Simulation summary

* orthorhombic MnNi2O4 (Cmmm): r²SCAN+U maximum local magnetic moment 2.67 μB, volume magnetization μ_0M 0.49 T, lowest energy among non-FM spin configurations, referenced to FM -73.2 meV per magnetic atom
* monoclinic Ga2Fe3Ag5S10 (Pm): r²SCAN+rVV10 maximum local magnetic moment 3.42 μB, volume magnetization μ_0M 0.00 T, lowest energy among non-FM spin configurations, referenced to FM -426 meV per magnetic atom
* rhombohedral UON (R-3m): DFT (PBEsol) maximum local magnetic moment 0.93 μB, volume magnetization μ_0M 0.32 T, absolute DOS spin polarization at E_F 94 %, lowest energy among non-FM spin configurations, referenced to FM 23 meV per magnetic atom
* orthorhombic Pd2ThGd (Amm2): r2SCAN meta-GGA maximum local magnetic moment 7.13 μB, volume magnetization μ_0M 0.92 T, absolute DOS spin polarization at E_F 4 %, lowest energy among non-FM spin configurations, referenced to FM 7 meV per magnetic atom
* tetragonal CoLaGe (P4/nmm): r²SCAN+rVV10 maximum local magnetic moment 1.30 μB, volume magnetization μ_0M 0.00 T, absolute DOS spin polarization at E_F 0.0 %, lowest energy among non-FM spin configurations, referenced to FM -33 meV per magnetic atom
* monoclinic ReAu2Br6 (C2/m): r²SCAN+rVV10 maximum local magnetic moment 1.83 μB, volume magnetization μ_0M 0.00 T, lowest energy among non-FM spin configurations, referenced to FM -13 meV per magnetic atom
* tetragonal MnLaBaO4 (P4/mmm): r2SCAN meta-GGA (remark: the magnetic order is undecided) maximum local magnetic moment 3.45 μB, volume magnetization μ_0M 0.03 T, absolute DOS spin polarization at E_F 18 %, lowest energy among non-FM spin configurations, referenced to FM 0.0 meV per magnetic atom
* orthorhombic CaIrO3 (calcium iridate) (Cmcm): r2SCAN meta-GGA (remark: the magnetic order is undecided) maximum local magnetic moment 0.41 μB, volume magnetization μ_0M 0.00 T, absolute DOS spin polarization at E_F 0.0 %, lowest energy among non-FM spin configurations, referenced to FM -2 meV per magnetic atom [measured: saturation moment per atom 0.008 μB (polycrystal, 5 K, SQUID magnetometry)]
* tetragonal CoCu2Ba2O2S2 (I4/mmm): r2SCAN meta-GGA maximum local magnetic moment 2.38 μB, volume magnetization μ_0M 0.00 T [measured: ordered moment 4.45 μB (for Co, powder neutron diffraction)]
* VO2 (Pnma): r2SCAN meta-GGA (remark: the magnetic order is undecided) maximum local magnetic moment 0.88 μB, volume magnetization μ_0M 0.35 T, absolute DOS spin polarization at E_F 100 %
* tetragonal OsMnSr2O6 (P4/m): r2SCAN meta-GGA (remark: the magnetic order is undecided) maximum local magnetic moment 3.25 μB, volume magnetization μ_0M 0.20 T, absolute DOS spin polarization at E_F 66 %, lowest energy among non-FM spin configurations, referenced to FM -14 meV per magnetic atom
* CrI2 (Cmc21): r²SCAN+rVV10 maximum local magnetic moment 3.68 μB, volume magnetization μ_0M 0.00 T, lowest energy among non-FM spin configurations, referenced to FM -9 meV per magnetic atom [measured: ordered moment 2.95 μB (for Cr, 8 K, time-of-flight neutron powder diffraction)]
* cubic VRu2Sb (Fm-3m): r2SCAN meta-GGA maximum local magnetic moment 1.89 μB, volume magnetization μ_0M 0.00 T, lowest energy among non-FM spin configurations, referenced to FM -36 meV per magnetic atom
* hexagonal GdLiCs2I6 (P63mc): DFT (PBE) maximum local magnetic moment 6.91 μB, volume magnetization μ_0M 0.16 T, lowest energy among non-FM spin configurations, referenced to FM 0.0 meV per magnetic atom
* monoclinic Fe2NiO2F4 (C2/m): r²SCAN+rVV10 maximum local magnetic moment 3.79 μB, volume magnetization μ_0M 0.96 T, lowest energy among non-FM spin configurations, referenced to FM -94 meV per magnetic atom
* rhombohedral Ni3Li2I2O12 (R-3): r2SCAN meta-GGA maximum local magnetic moment 1.78 μB, volume magnetization μ_0M 0.00 T, absolute DOS spin polarization at E_F 100 %, lowest energy among non-FM spin configurations, referenced to FM -34 meV per magnetic atom
* UPt2Al2 (Cmme): r2SCAN meta-GGA maximum local magnetic moment 2.51 μB, volume magnetization μ_0M 0.00 T, absolute DOS spin polarization at E_F 0.0 %, lowest energy among non-FM spin configurations, referenced to FM -57 meV per magnetic atom
* orthorhombic FeMnRbS3 (C2221): r²SCAN+rVV10 maximum local magnetic moment 3.52 μB, volume magnetization μ_0M 0.00 T, lowest energy among non-FM spin configurations, referenced to FM -584 meV per magnetic atom
* orthorhombic Mn2LaAsF4 (Pmmm): r²SCAN+U maximum local magnetic moment 3.99 μB, volume magnetization μ_0M 0.00 T, lowest energy among non-FM spin configurations, referenced to FM -106 meV per magnetic atom
* monoclinic Mn2CuF6 (C2/m): r2SCAN meta-GGA maximum local magnetic moment 4.11 μB, volume magnetization μ_0M 0.96 T, lowest energy among non-FM spin configurations, referenced to FM 10 meV per magnetic atom
* TiCrFe4Si2 (I41/amd): DFT (PBE) maximum local magnetic moment 1.81 μB, volume magnetization μ_0M 0.00 T, lowest energy among non-FM spin configurations, referenced to FM -31 meV per magnetic atom
* Eu2H3I (P-3m1): r²SCAN+rVV10 (remark: the magnetic order is undecided) maximum local magnetic moment 6.66 μB, volume magnetization μ_0M 1.51 T, lowest energy among non-FM spin configurations, referenced to FM 1 meV per magnetic atom
* LiNiO2 (C2/m): r²SCAN+U (remark: the magnetic order is undecided) maximum local magnetic moment 1.49 μB, volume magnetization μ_0M 0.35 T, absolute DOS spin polarization at E_F 100 %, lowest energy among non-FM spin configurations, referenced to FM 2 meV per magnetic atom
* tetragonal RuRb2Br4F2 (I4/mmm): r²SCAN+rVV10 maximum local magnetic moment 1.15 μB, volume magnetization μ_0M 0.00 T, lowest energy among non-FM spin configurations, referenced to FM -2 meV per magnetic atom